According to r2SCAN, Sr-hardystonite (ZnSr2Si2O7) has an electron polaron coupling constant α of 2.59, a conduction-band polaron binding energy of 143 meV, a polaron effective mass m*_p (electron) of 0.76 m_e, a dimensionless Fröhlich hole–phonon coupling constant of 6.35 and a ⟨ħω_LO⟩ of 53 meV.
According to r2SCAN, Al2Ga3Zn [P-1] has an elastic stiffness constant C44 of 10.0 GPa, an elastic stiffness constant C55 of 6.4 GPa, an elastic stiffness constant C66 of 34.3 GPa, an elastic stiffness constant C14 of 4.8 GPa, an elastic stiffness constant C15 of -0.1 GPa and an elastic stiffness constant C16 of 0.6 GPa.
At the r2SCAN level, Pd5SbTe [P4/mmm] shows a volume-normalized absorption cross section of a small nanosphere in water (400–700 nm) of 23 μm²/μm³ and a volume-normalized absorption cross section of a small nanosphere in water (700–1350 nm) of 6.9 μm²/μm³.
At the r2SCAN+U level, Nb2FeO6 [Pbcn] shows a cell volume per atom of 11.6 Å3/atom. Experimentally, it has a volume of 11.43 Å³/atom (diffraction).
At the r2SCAN+rVV10 level, amorphous Se0.78Ag0.22 (remark: a learned potential made the glass) shows a density (d) of 5.517 g cm⁻³, an elastic modulus (E) of 22.685 GPa, an average coordination number of 3.240, an average bond distance of 2.578 Å and an E_form of 0.058 eV per atom.
At the r2SCAN with HSE06 band edges level, B vacancy in Ba3(BO3)P [P63/mmc] (in the growth that favours it most) (remark: further charges may be stable) shows a defect formation energy with E_F halfway between the VBM and CBM of 5.39 eV.
At the r2SCAN with HSE06 band edges level, a manganese-on-aluminum substitution in defect chalcopyrite Al2HgSe4 [I-4] (site 2c at 0 0.5 0.25, in the growth that favours it most) (remark: further charges may be stable) shows a formation energy E_f of the defect with charge -1 for a Fermi level at the top of the valence band of 1.74 eV.
At the HSE06 level, an indium-on-aluminum substitution (site 1 of 6) in Al2AsSb [Pm] (1 in 12) shows a calculated widest gap in the density of states around E_F of 1.190 eV and a calculated gap between the highest occupied and lowest unoccupied levels of 1.190 eV.
At the HSE06 + spin-orbit coupling level, holes in GaAl3N4 [Cm] shows an absolute Seebeck coefficient S(T = 300 K) at doping level N = 1e+18 cm⁻³ of 556 μV/K, an absolute Seebeck coefficient S(T = 300 K) at doping level N = 1e+19 cm⁻³ of 360 μV/K, an absolute Seebeck coefficient S(T = 300 K) at doping level N = 1e+20 cm⁻³ of 184 μV/K and an absolute Seebeck coefficient S(T = 300 K) at doping level N = 1e+21 cm⁻³ of 93 μV/K.
At the r2SCAN and r2SCAN+rVV10 level, ScY2LaSe6 [R3] (remark: signs depend on the cell's orientation) shows a lattice-mediated part of the Pockels coefficient r13 of 0.91 pm/V, a lattice-mediated part of the Pockels coefficient r22 of 0.72 pm/V, a lattice-mediated part of the Pockels coefficient r11 of -0.65 pm/V, a lattice-mediated part of the Pockels coefficient r33 of 0.35 pm/V, a lattice-mediated part of the Pockels coefficient r51 of 0.17 pm/V and a lattice-mediated part of the Pockels coefficient r41 of -0.04 pm/V.
According to r2SCAN+rVV10, SnUIn2Te4 [P2/m] has a plasma frequency of 1.99 eV, a root mean square (RMS) electron velocity on the Fermi surface of 3.35 ×10⁵ m/s, a product of resistivity and mean free path of 44.6 ×10⁻¹⁶ Ω m², a min. plasma freq. of 1.41 eV, an ω_p,max of 2.48 eV and a resistivity–mean free path product along the best axis of 33.5 ×10⁻¹⁶ Ω m².
According to r2SCAN+rVV10, InCaBaN [Cmcm] has a volume-normalized absorption cross section of a small nanosphere in water (400–700 nm) of 18 μm²/μm³ and a volume-normalized absorption cross section of a small nanosphere in water (700–1350 nm) of 9.6 μm²/μm³.
According to r2SCANh, HfPt7Sr8Te8O48 [P312] has a cell volume per atom of 14.2 Å3/atom.
According to r2SCAN+rVV10, ZnAg2Ba6 [Fmmm] has an elastic stiffness constant C44 of 7.3 GPa, an elastic stiffness constant C55 of 13.5 GPa and an elastic stiffness constant C66 of 7.2 GPa.
At the PBEsol level, tetragonal ZrO2 (+1% uniaxial strain along [001]) (remark: without LO-TO splitting) shows an ω_max(Γ) of 636 cm-1. In experiments on unstrained ZrO2 (tetragonal, P42/nmc), the highest zone-centre phonon is 648 cm⁻¹ (powder, Raman spectroscopy).
At the r2SCAN+rVV10 level, Bi2K8Te [Immm] shows an E_form of -0.69 eV per atom.
According to r2SCAN, Zn2CuSc [Cmcm] has an ε′(633 nm) of -4.3 and an ε_2 at 633 nm of 22.
At the r2SCAN level, PdNi4Ca2As3 [P-4m2] shows a cell volume per atom of 16.1 Å3/atom.
According to r2SCAN, the (102) surface of EuBi2O4I [P4/mmm] (ending in O over O and EuBi2I, from the bulk band edges) has a surface EA of 5.27 eV.
According to r2SCAN, Sn2GaLa5 [I4/mcm] has a gallium 4p occupation number per atom of 2.1, a Ga 4p-band center vs. E_F (occupied states) of -1.12 eV, a tin 5s occupation number per atom of 1.4, a Sn 5s-band center vs. E_F (occupied states) of -6.97 eV, a tin 5p occupation number per atom of 3.0 and a Sn 5p-band center vs. E_F (occupied states) of -1.65 eV.
According to r2SCAN+rVV10, AsTeSe2 [P1] has an E_form of -0.03 eV per atom.
At the r2SCAN + spin-orbit coupling level, SiSb2 [Pbam] shows a VB spin splitting of 0.00 meV, an α (VB spin splitting) of 0.00 eV Å, a SOC-induced conduction-band spin splitting of 0.00 meV and a spin-splitting parameter α of the conduction band of 0.00 eV Å.
At the r2SCAN level, NiNbZr [P21/m] shows an average atomic basin volume of zirconium from Bader analysis of 15.4 Å³, an average atomic basin volume of niobium from Bader analysis of 16.8 Å³ and an average atomic basin volume of nickel from Bader analysis of 19.4 Å³.
At the PBEsol level, Ba2SrCaS4 [P2/m] (remark: doubtful) shows an effective mass of electrons of 0.42 m_e.